Simulation summary

optB88-vdW predicts that W3Fe5 (#123) has a net spin moment of 1.12 μB per atom.

r²SCAN gives LaNiIn (C2/m) a position of the reflectivity dip of 540 nm and a reflectivity at the bottom of the spectral dip of 48 %.

r2SCAN+rVV10 predicts that Ba2SnTe2S2 (P21/m) has an rms atomic displacement of barium per Cartesian direction at 298 K of 0.122 Å, an rms atomic displacement of tin per Cartesian direction at 298 K of 0.110 Å, an rms atomic displacement of tellurium per Cartesian direction at 298 K of 0.143 Å and an rms atomic displacement of sulfur per Cartesian direction at 298 K of 0.118 Å.

r²SCAN gives Zr3Ag2 (#139) a net spin moment of 0.00 μB per atom.

r²SCAN gives ScFe4Al8 (#139) a local magnetic moment on Sc of -0.21 μB and a local magnetic moment on Fe of 1.92 μB. As measured, it has an ordered moment of 1.19 μB (single crystal, for Fe, 8 K, single-crystal neutron diffraction).

r2SCAN+rVV10 gives Te (#221) a nearest-neighbour spacing d(Te–Te) of 3.17 Å.

r²SCAN gives Sr2Pt3O8 (#166) a centroid of the Sr-projected phonon DOS of 156 cm^-1, a centroid of the Pt-projected phonon DOS of 196 cm^-1 and a centroid of the O-projected phonon DOS of 479 cm^-1.

r²SCAN predicts that Ti2CoAg (#139) (remark: doubtful) has a polycrystalline transverse sound velocity of 2.508 km s⁻¹ and a θD^el of 336.5 K.

HSE06 gives Ni2FePaO6 (#146) a calculated smallest direct gap of 3.54 eV and a calculated SOC-corrected band gap of 3.36 eV.

r²SCAN predicts that Na2W3S4 (#148) has a net spin moment of 0.00 μB per atom.

r²SCAN predicts that CaRh2PdC (#123) has an interband ε2 at 3 eV of 14 and an interband ε2 at 5 eV of 5.2.

r²SCAN gives SrCa4Si2 (#62) a volume of 31.4 Å3/atom.

HSE06 predicts that PtGeSe (#14) has a calculated smallest direct gap of 0.92 eV, a calculated SOC-corrected band gap of 0.34 eV and a calculated Eg^dir (with SOC) of 0.91 eV.

HSE06 gives the (010) surface of CsTlCu2Cl4 (I222) (11.9 Å film) a surface energy σ of 0.07 J m⁻².

HSE06 predicts that GaAl3N3As (#6) has a calculated bandgap of 0.00 eV.

r2SCAN+rVV10 predicts that (Ta2O5)0.705(SiO2)0.214(La2O3)0.08 glass (remark: a learned potential made the glass; this method failed its lab check; its conductivities tend to be low) has a thermal conductivity at 300 K from Allen-Feldman theory of 0.651 W m⁻¹ K⁻¹ and an α(300 K) of 0.309 mm²/s.

r²SCAN predicts that Sr3PtO6 (#148) has an ωp of 0.95 eV, a root-mean-square Fermi velocity of 0.90 ×10⁵ m/s, a resistivity–mean free path product (ρλ) of 52.2 ×10⁻¹⁶ Ω m², a plasma frequency along the direction where it is lowest of 0.79 eV, a largest principal value of ωp of 1.02 eV and a ρ × λ (best axis) of 46.2 ×10⁻¹⁶ Ω m².

r2SCAN with hybrid band edges gives Nb0.6Sc0.4O2.1 on top of GaN (remark: a learned potential made the glass; this method failed a lab check: barrier for electrons) an electron barrier height of 1.101 eV.

r2SCAN+rVV10 predicts that Cs2GeSe4 (#12) has a root mean square displacement (RMSD) of Cs along the crystallographic a axis at 298 K of 0.166 Å, a root mean square displacement (RMSD) of Cs along the crystallographic b axis at 298 K of 0.181 Å, a Cs c-axis RMS displacement at 298 K of 0.157 Å, a root mean square displacement (RMSD) of Ge along the crystallographic a axis at 298 K of 0.131 Å, a root mean square displacement (RMSD) of Ge along the crystallographic b axis at 298 K of 0.151 Å and a Ge c-axis RMS displacement at 298 K of 0.134 Å.

r2SCAN with HSE06 band edges gives a vacant antimony site (Va_{Sb}) in ullmannite-type IrSbSe (#198) (remark: further charges may be stable) a ZPL energy for hole capture by the -1 charge state of 1.03 eV, a reorganisation energy λ for hole capture by a centre of charge -1 of 0.07 eV, a peak emission energy Eem for hole capture at charge -1 (if radiative) of 0.97 eV and an emission bandwidth at 300 K for hole capture by a center of charge -1 of 0.14 eV.

r²SCAN gives CaYRh4 (#216) an interband ε2 at 0.5 eV of 47, an interband ε2 at 0.75 eV of 54, an interband ε2 at 1 eV of 54, an interband ε2 at 1.25 eV of 60, an interband ε2 at 1.5 eV of 53 and an interband ε2 at 2 eV of 18.

r2SCAN+rVV10 shifted to the HSE06 gap predicts that Cs2AgHgCl6 (#139) has a long-wavelength index of refraction of 2.85, a high-frequency dielectric constant of 8.10, a refractive index at 589 nm of 2.25, a static electronic birefringence of 0.750, a birefringence value (Δn) at λ = 589 nm of 0.352 and an optical absorption edge at 1 μm⁻¹ (direct transitions only) of 1.00 eV.

HSE06 gives double perovskite Sr2MgWO6 (#87) a calculated smallest direct gap of 4.58 eV, a calculated SOC-corrected band gap of 4.54 eV, a mass per unit volume of 6.45 g/cc and a formation energy with respect to competing phases of -46 meV per atom. Measurements on it find an optical gap of 3.6 eV (at room temperature, from the onset of optical absorption).

r2SCAN with HSE06 band edges predicts that a chlorine substitutional on sulfur (Cl_{S}) in AgAlP2S6 (#43) (16b position, fractional coordinates 0.03, 0.27, 0.66, optimal growth conditions for forming the defect) has a formation energy ΔEf with the Fermi level at the center of the bandgap of 1.25 eV.